With PBEsol+DMFT at 600 K with a fixed double counting, we obtain for Co1 Fe1 Ge1 Ti1 (R-3m, no. 166) (double counting: fixed, kelvin: 600) a relative DMFT spectral weight of the magnetic ions at the poorer gap edge (taken as 0 for no gap or a gap set by a wide band) of 0.0 %.
Calculations on B1 Ca1 Na1 O3 (P6_3/m, no. 176) with DFT (r2SCAN) yield an εs of 8.7.
Calculations on scotlandite (PbSO3) with DFT (r2SCAN) yield a ρ of 6.47 g/cc, an energy relative to competing phases of 100 meV/atom and an E_coh of 4.25 eV atom⁻¹. As measured, PbSO3 (P21/m) has a density of 6.37 g/cm³ (scotlandite, measured specific gravity).
Calculations on InAlS2 (I4/mcm) with rev-vdW-DF2 yield a ρ of 3.74 g/cc and a DOS at EF of 0.055 per eV per atom.
With DFT (LDA), we obtain for YPtSb (F-43m) (at 0.5 GPa) a mean atomic volume of 22.5 Å3/atom. In the lab, YPtSb (F-43m) at ambient pressure shows a volume of 23.05 Å³/atom (diffraction).
Calculations on gamma TiAl (+2% uniaxial deformation along [110], cell otherwise fixed) with DFT-PBEsol yield an electron-phonon mass enhancement parameter λ of 0.437 and a mean free path of electrons at 300 K of 4.919 nm.
Calculations on a sheet of B4N3P (R-3m) (1 layer) with DFT (LDA) yield a cleaving energy of 0.18 J/m^2.
With DFT-PBE, we obtain for O4 Si1 Ti1 (Cmmm, no. 65) a min. optical phonon freq. at Γ (imag. as negative) of -44.10 cm-1.